formula	symmetry	case	method	remark	result	observed
PdAl₂	Pnma, orthorhombic	-	r2SCAN	-	Pd 4d PDOS at EF (states/eV/Pd atom) 0.15; Al 3p PDOS at EF (states/eV/Al atom) 0.16	-
SZO	Pnma, orthorhombic	-	r2SCAN	-	RMS displacement per Cartesian direction of O atoms at 0 K 6.0 pm; RMS displacement per Cartesian direction of O atoms at 300 K 9.0 pm; RMS displacement per Cartesian direction of Sr atoms at 0 K 4.2 pm; RMS displacement per Cartesian direction of Sr atoms at 300 K 8.6 pm; RMS displacement per Cartesian direction of Zr atoms at 0 K 3.2 pm; RMS displacement per Cartesian direction of Zr atoms at 300 K 5.7 pm	-
Li₃Ga₂	R3̄m, rhombohedral	-	r2SCAN+rVV10	-	incompressibility 43 GPa	-
La₂MgZn₄Al₃	P4̄m2, tetragonal	-	r2SCAN	-	bare intraband plasma frequency ħω_p 4.49 eV; minimum principal-axis bare plasma energy ħω_p,min 3.75 eV; lowest plasmon excitation energy 12.87 eV; plasmonic figure of merit −ε′/ε″ at 633 nm 0.04; solar absorptance αs (opaque) 40 %; luminous transmittance T_lum for a 10 nm thin film 20 %	-
Y₂₄Cu₇FeO₄₈	P1̄, triclinic	-	r2SCAN+U	-	theoretical density 5.48 g/cc; E_hull (compound itself excluded from the hull) 40 meV per atom	-
Bi2SnSe4	R-3m	-	r2SCAN+rVV10 shifted to the HSE06 gap	-	calculated absorption edge offset above Eg 0.40 eV; photon energy at which the direct absorption coefficient reaches 10 μm⁻¹ 1.46 eV; direct contribution to the absorption coefficient at 589 nm 43 per μm; limiting efficiency of a 0.5-micrometre-thick solar cell based on the direct absorption spectrum 19.4 %	-
Sc2CF2	P-3m1	at 600 K	r2SCAN+rVV10	-	third- to second-order force ratio F3/F2 in percent at classical thermal displacements 21; percentage contribution of four-phonon processes to the scattering of heat-carrying phonons 11; Wigner coherence term as a percentage of total κL 11	-
TiMn₄Al	F4̄3m, cubic	-	r2SCAN	metallic, and in good metals electrons carry most of the heat	bulk/shear modulus ratio 1.17; longitudinal wave velocity 5.82 km s⁻¹; transverse elastic wave velocity vt 3.67 km s⁻¹; mean acoustic wave velocity 4.04 km s⁻¹; Debye temperature (ΘD) 508 K; minimum phonon thermal conductivity 1.3 W/mK	-
ScInS3	-	Y substituting for Sc in a sheet, 1 in 4	PBEsol	doubtful	ionization energy 6.43 eV	-
lanthanum dodecaboride	Fm3̄m, cubic	-	r2SCAN	-	volume per atom 11.0 Å³/atom	-
KNaAsSe₃	Cmcm, orthorhombic	-	r2SCAN+rVV10	-	shortest As–Se distance 2.32 Å; shortest Na–Se distance 2.88 Å; shortest K–Se distance 3.36 Å	-
L10 NiPt	P4/mmm, tetragonal	-	LDA	-	total magnetic moment per atom 0.00 μB/atom	Ni0.5Pt0.5 (alloy, Fm-3m): saturation moment per atom = 0.22 μB (average moment per atom)
Rb₂Mg(H₂P₂O₇)₂·2H₂O	P1̄, triclinic	-	r2SCAN	-	2p-projected electron count per O site in the occupied bands 5.1; oxygen 2p band centre (filled states only, valence band top at zero) -2.74 eV	-
AgIn₂SbTe₂	Cmc2₁, orthorhombic	-	r2SCAN with spin–orbit coupling	The undoped crystal's own electrons and holes change the coefficient by 10 μV/K or more up to 10¹⁸ per cm³ at 300 K, up to 10¹⁹ at 600 K and up to 10²⁰ at 900 K, and the second set's often at heavier doping and lower temperature too. Those values, of which some even have their sign reversed, hang on the gap, and on giving electrons and holes the same relaxation time. r2SCAN usually makes a gap too narrow. HSE06 gives these bands a gap of 0.35 eV	intrinsic σ/τ along c at 300 K 0.090 ×10¹⁸ per Ω m s; intrinsic σ/τ along c at 600 K 1.0 ×10¹⁸ per Ω m s; intrinsic σ/τ along c at 900 K 2.7 ×10¹⁸ per Ω m s	-
Gd3LuTi4O14	R-3m	-	HSE06	-	calculated band-gap energy 4.42 eV	-
SbAsSe₃	R3m, rhombohedral	-	r2SCAN+rVV10	-	formation energy from the elements -0.17 eV/atom	-